Computed values

α-C2SiTi3 by DFT (r2SCAN) => pressure shift rate of the highest-frequency vibrational mode 3.6 cm-1/GPa, Gruneisen parameter of the highest phonon mode 1.03, minimum mode Grüneisen parameter γ_min (ω ≥ 50 cm-1) 0.95, elastic bulk modulus 193 GPa [experiment: bulk modulus 187 GPa (polycrystal)]
Hf2Pd/Ge (110) by r²SCAN with HSE06 band edges (remark: this method failed its lab check) => n-type SBH 0.52 eV, p-type SBH 0.13 eV
ordered Hg0.2Cd0.8Te (R3m, No. 160), Zn interstitial (Zn_i) by r²SCAN+rVV10 (remark: with one Hg atom pushed out of its site) => lattice volume expansion due to a single zinc interstitial 12.3 Å³
O5STi (Pnma, No. 62) by r²SCAN shifted to the HSE06 gap => direct absorption onset at α = 1 μm⁻¹ 3.72 eV, calculated E_onset − Eg 0.02 eV, direct absorption onset at α = 10 μm⁻¹ 3.77 eV, direct absorption coefficient at 589 nm 0.00 per μm, ideal PCE at 0.5 μm absorber thickness (direct transitions only) 0.5 %
BaNiO5Sm2 (Immm, No. 71) by r²SCAN+U => vibrational free energy F_vib at T = 50 K 50 meV per atom, vibrational free energy F_vib at T = 100 K 47 meV per atom, vibrational free energy F_vib at T = 200 K 34 meV per atom, vibrational free energy F_vib at T = 298 K 12 meV per atom, vibrational free energy F_vib at T = 600 K -96 meV per atom, vibrational free energy F_vib at T = 1000 K -295 meV per atom
ML ZrS2/Ir (100) by r²SCAN+rVV10 (remark: the sheet didn't stay whole) => unrelaxed work of adhesion 2.357 J/m2, interlayer distance 2.071 Å, contact work function 5.745 eV, change in vacuum level upon adsorption of the 2D material -0.588 eV
NaYCu2O4 (I4/mmm) by r²SCAN+U => shear elastic modulus 75 GPa, Young's modulus 193 GPa
CLu2Tl (P6_3/mmc, No. 194) by DFT (r2SCAN) => energy width ΔE of the hyperbolic window 0.36 eV, average interband ε₂ between 800 and 2500 nm 18
Ca3Sc2Ni13 (R-3m) by DFT-PBE => magnetic moment per atom 0.11 μB/atom
FeMg5Ni2O8 (P4/mmm, No. 123) by DFT-PBEsol (remark: not the ground state) => lowest zone-center optical phonon frequency (negative if imaginary) 145.7 cm-1
CdHg3Zn4Se8 (P3m1) by PET-OMat-S+D3(BJ) (machine-learned potential) => lowest zone-center optical phonon frequency (negative if imaginary) 15.60 cm-1
Al3Si2Tm2(010) (C2/m, No. 12), terminated by Al3Si2Tm2 over Al3Si2Tm2 by DFT (r2SCAN) => outward displacement of the outermost Si atoms relative to the slab centre 0.16 Å, outward displacement of the outermost Tm atoms relative to the slab centre 0.01 Å